DFT results

GaGe2P (space group R3m) | HSE | average volume per atom: 21.7 A^3/atom
SrPd2Cd2 (space group I4/mmm) | r²SCAN | ΔE_f: -0.51 eV/atom
In3PTe2 (space group R3m) | r²SCAN | largest principal effective mass of holes: 1.60 m0 | hole density-of-states effective mass: 1.35 m0 | vertical energy spacing from the valence band edge to the next band below: 0.60 eV | closest approach in energy of the top valence band to the next lower band around the VBM: 0.46 eV | average effective mass of the heavier carrier: 0.41 m0
clinopyroxene CaZnGe2O6 (space group C2/c) | r²SCAN | lattice contribution to the thermal conductivity at 300 K (directional average, single isotope per element, r2SCAN + BTE): 4.19 W/m-K | 4ph scattering rate Γ_4ph normalised by the total rate for heat-carrying modes at 300 K (BTE with r2SCAN force constants): 7 %
Lu3Co14Pd11 (space group P4/mmm) | GGA-PBEsol | calculated bandgap energy: 0.00 eV
KB2PO6 (space group Pna21) | r2SCAN+rVV10 | crystal density: 2.39 g/cm³ | energy relative to competing phases: 54 meV per atom | cohesive energy: 5.93 eV/atom
Fe6GaAs (space group P-6m2) | r²SCAN | average volume per atom: 12.4 A^3/atom
TaOsSb (space group F-43m) | r²SCAN | average volume per atom: 19.8 A^3/atom
TiWC (space group R3m) | PW91 | average volume per atom: 12.8 A^3/atom
Y3ZrTe4 (space group Pm-3m) | r²SCAN | crystal density: 6.28 g/cm³ | cohesive energy: 4.69 eV/atom | density of states at the Fermi energy: 0.39 per eV per atom
hexagonal palladium monotelluride | GGA-PBE | electronic density of states near the Fermi level (within about 0.2 eV): 0.513 states/eV per atom | average band velocity magnitude at E_F: 5.760 10⁵ m/s
antifluorite Rb2Se (space group Fm-3m) | r²SCAN (remark: doubtful) | hole eff. mass (directional harmonic avg.): 2.671 m0
RbNdO2 (space group R-3m) | r²SCAN (remark: 4f moments left out) | magnetization M: 0.00 μB/atom
iron palladium (space group R-3m) | r²SCAN | maximum atomic magnetic moment μ_max: 3.21 μ_B | saturation magnetisation μ_0M_s: 1.43 T | magnitude of the spin polarization at the Fermi level: 70 % | magnetic energy difference ΔE = E_other − E_FM (lowest-energy other order): 59 meV per magnetic atom [experiment: FePd (CuAu (L1_0) type, ordered, P4/mmm): ordered moment 2.9 μB (for Fe, extrapolated to 0 K, neutron diffraction and magnetization); FePd (L1_0, P4/mmm): saturation magnetisation 1.37 T (298 K)]
KMn2PS (space group I4mm) | r²SCAN | ΔE_f: -0.97 eV/atom
TaWTi2 (space group F-43m) | SevenNet-l3i5 (machine-learned potential) (remark: without LO-TO splitting) | highest phonon wavenumber at q = 0 (without LO–TO splitting): 217 cm-1
SnGeSe3 (space group Cmc21) | r2SCAN+rVV10 | average volume per atom: 28.9 A^3/atom
ordered Sc0.5In0.5N (space group P4/mmm), +2.4% shear strain between [001] and [110] | PBE0 | calculated bandgap energy: 2.38 eV
zircon-type yttrium orthoarsenate | PET-OMAD-S (machine-learned potential) | average volume per atom: 13.2 A^3/atom [experiment: volume 12.40 Å³/atom (diffraction)]
KMgP (space group P4/nmm) | GGA-PBE | average volume per atom: 25.4 A^3/atom
TiWPtCu (space group P4mm) | GGA-PBEsol | frequency of the lowest Γ-point optical mode (negative values denote imaginary frequencies): 140.7 cm-1
Ca2La3N3H4 (space group R-3m) | r²SCAN | calculated bandgap energy: 0.00 eV
BeIn2At4 (space group P21), gap: HSE06, wavelength: 589, thickness: 500 | PBE with spin-orbit coupling, by independent particles and with the shift to HSE06's gap, at long wavelengths | independent-particle refractive index with SOC in the long-wavelength limit: 2.83 | independent-particle birefringence in the long-wavelength limit including SOC: 0.117
SnO grown in a hydrogen ambient (10^−2.5 bar, 700 °C, anion share 1) with Na at a doping level of 10^19.9 cm⁻³ and given a post-growth anneal at 275 °C | VASP (PBEsol) (remark: hydrogen from H2 or its compound with the anion, whichever gives it the lower chemical potential) | log10 p (cm^-3): 19.95 | acceptor ionization energy E_A: 0.0606 eV | log₁₀(compensating charge density/cm⁻³): 15.63 | supersaturation expressed as a chemical potential difference: 0.0941 eV
CsBrF (space group P4/mmm) | r²SCAN | average volume per atom: 31.0 A^3/atom
Bi2TeSe2 (space group P3m1) | a Pourbaix diagram (r2SCAN+rVV10, with tabulated energies of ions and oxides) | peak proportion of atoms other than oxygen and hydrogen passing into solution or the gas phase in the −0.7 to 0.7 V window at pH 1: 100 % | PBR based on oxygen-containing solid products at the largest decomposition driving force (pH 1, −0.7 to 0.7 V): 0.0 | worst-case Pourbaix instability (pH = 1, E = −0.7 to 0.7 V): 0.59 eV/atom
GeSi5 (space group Pm) | GFN1-xTB (tight binding) | average volume per atom: 22.4 A^3/atom
K2ICl (space group P4/mmm) | GGA-PBEsol | average volume per atom: 37.7 A^3/atom
HoBi2O4Cl (space group P4/mmm) | GGA-PBE | ΔE_f: -2.04 eV/atom
NbBe2B2 (space group I4/mmm), compare: mixture | GGA-PBEsol | GGA-PBEsol atomic volume: 8.54 A^3/atom | PBEsol formation energy: -0.465 eV/atom
CaTh2Br6 (space group C2/m) | HSE | calculated bandgap energy: 0.00 eV
K3ZnH5 (space group I4/mcm) | HSE | calculated bandgap energy: 4.79 eV